DFT-r2SCAN run on Sr2Pt2Ga [Immm] finished: 5d-projected electron count per Pt site in the occupied bands = 9.3, Pt 5d-band center vs. EF (occupied states) = -3.17 eV, 4s-projected electron count per Ga site in the occupied bands = 1.5, Ga 4s-band center vs. EF (occupied states) = -6.46 eV, 4p-projected electron count per Ga site in the occupied bands = 2.6, Ga 4p-band center vs. EF (occupied states) = -2.81 eV
DFT-r2SCAN run on Hf3Si2 on CdSe(0001) finished: interface energy = 0.356 J m-2
DFT-r2SCAN run on orthorhombic Ca2RhIrGe4 [No. 38] finished: imaginary part of the dielectric constant due to interband transitions at 3 eV = 10, imaginary part of the dielectric constant due to interband transitions at 5 eV = 8.1
DFT-PBEsol run on tetragonal Fe5Si3 [No. 140] finished: average volume per atom = 10.9 Å³/atom; vs experimental value: Fe5Si3 (P63/mcm): volume 11.58 Å³/atom (diffraction)
r2SCAN+rVV10 run on a-Ti0.63Al0.24La0.13O1.81 (remark: a learned potential made the glass) finished: dielectric constant (electronic part) = 4.68, static dielectric constant κ = 24.2
DFT-r2SCAN run on rhombohedral Mg2Hg2ZnS5 [No. 160], (11-20) biaxial strain, ε = -1.5% finished: computed lowest direct bandgap = 0.906 eV
rVV10 run on orthorhombic GeH3Cl [No. 36], (001) biaxial strain, ε = -1% finished: strain energy = 0.156 meV atom⁻¹, average of the two in-plane principal stresses (tension taken as positive) = -0.164 GPa
r2SCAN+rVV10 run on Li3LaTe3 [R-3] (remark: without LO-TO splitting) finished: highest-frequency Γ mode without LO–TO splitting = 332 cm^-1
CAM-B3LYP run on Li2CdSi [F-43m] finished: average volume per atom = 15.8 Å³/atom
DFT-r2SCAN run on monoclinic LaTa3O9 [No. 12] finished: shear elastic modulus = 92.7 GPa, tensile modulus = 244 GPa, lateral contraction ratio ν = 0.32, crystal density = 7.49 g/cm^3, bulk modulus of elasticity = 221 GPa, universal anisotropic index = 1.1
DFT-r2SCAN run on tetragonal Ta5Mn4Pd [No. 123] finished: heat of formation = -0.11 eV/atom
DFT-r2SCAN run on Mg3PdPt2Ga3 [P-62m] finished: average volume per atom = 16.3 Å³/atom
DFT-r2SCAN run on orthorhombic Ti4GaC2 [No. 63] finished: average interband ε₂ between 800 and 2500 nm = 25
r2SCAN + SOC run on trigonal TlAs2O6 [No. 162], holes finished: Seebeck coefficient α for a doping density of 1e+18/cm³ at 600 K = 761 μV/K, Seebeck coefficient α for a doping density of 1e+19/cm³ at 600 K = 562 μV/K, Seebeck coefficient α for a doping density of 1e+20/cm³ at 600 K = 365 μV/K, Seebeck coefficient α for a doping density of 1e+21/cm³ at 600 K = 170 μV/K
r2SCAN+rVV10 run on α-In2Se3 monolayer (octahedral In down) supported on Cu(111) finished: energy per unit area to separate the interface into unrelaxed slabs = 1.234 J m-2, vertical distance between the monolayer and the surface = 2.208 Å, work function Φ of the contact = 5.077 eV, change in vacuum level upon adsorption of the 2D material = -1.104 eV
DFT-r2SCAN run on PtGa [Pnma] finished: imaginary part of the dielectric constant due to interband transitions at 3 eV = 12, imaginary part of the dielectric constant due to interband transitions at 5 eV = 8.6
DFT-r2SCAN run on tetragonal Hf2RhCu [No. 123] finished: Bader volume averaged over Hf sites = 14.2 Å^3, Bader volume averaged over Rh sites = 22.4 Å^3, Bader volume averaged over Cu sites = 17.2 Å^3
r2SCAN with HSE06 band edges run on monoclinic YSnF7 [No. 14], native F interstitial, under the most favorable growth conditions for the defect finished: defect formation energy at the valence band maximum (q = +1) = 1.02 eV, defect formation energy at the valence band maximum (q = 0) = 2.08 eV, defect formation energy at the valence band maximum (q = -1) = 4.25 eV
DFT-r2SCAN run on trigonal Sc2O2S(0001) slab [No. 164] finished: surface energy per unit area = 1.01 J m-2
DFT-HSE06 run on rhombohedral KTl2SbCl6 [No. 146] finished: computed bandgap energy = 3.91 eV
r2SCAN+rVV10 run on tetragonal Ba2Ag3InBi4 [No. 115] finished: density of states at the Fermi level = 0.23 per eV per atom
DFT-HSE06 run on monoclinic YRuO4(10-1) slab [No. 14], top layer 2 O, then O, from the bulk band edges finished: VBM depth below vacuum = 7.79 eV
DFT-r2SCAN run on cubic MnCuZn2 [No. 225] finished: logarithmic derivative of the magnetic moment with respect to volume = 0.48, bulk modulus of elasticity = 114 GPa
DFT-r2SCAN run on hexagonal Zr6AlSn [No. 187] finished: spectral reflectance R(λ) at 450 nm = 55 %, spectral reflectance R(λ) at 550 nm = 54 %, spectral reflectance R(λ) at 633 nm = 56 %, spectral reflectance R(λ) at 650 nm = 55 %
r2SCAN+rVV10 run on tetragonal LaRhBi2 [No. 129] finished: dNN(Rh–Bi) = 2.75 Å, shortest Bi–Bi distance = 3.25 Å, dNN(La–Rh) = 3.30 Å
DFT-HSE06 run on rhombohedral In2Al2P3As [No. 160], (0001) biaxial strain, ε = +3% finished: average volume per atom = 24.7 Å³/atom
DFT-PBEsol run on V5RhIn2 [P-4m2] finished: optical reflectivity at a wavelength of 589 nm = 60.73 %, 193 nm refractive index = 1.133
DFT-r2SCAN run on monoclinic V2NiSi2(001) slab [No. 12], d_slab = 22.8 Å finished: E_vac − EF = 4.33 eV
r2SCAN+rVV10 run on Fd-3m ZrMo2(100)/P-3m1 CaI2(0001) interface (remark: this method failed a lab check: work of separation) finished: ideal work of separation = 0.59 J m-2
derived from diffusion Monte Carlo on cohesion (with LDA's fixed nodes) and from the RPA on formation and cohesion (on r2SCAN's orbitals) run on tetragonal Ba2Ca2Sb2O [No. 139] finished: RPA underestimation of the cohesive energy = 0.05 eV/atom
r2SCAN+rVV10 run on C20H20MnN6O10 [P-1] finished: average volume per atom = 9.4 Å³/atom
HSE03 run on HfNbZn2 [P4/mmm] finished: DOS within ~0.4 eV of EF = 0.468 states/eV per atom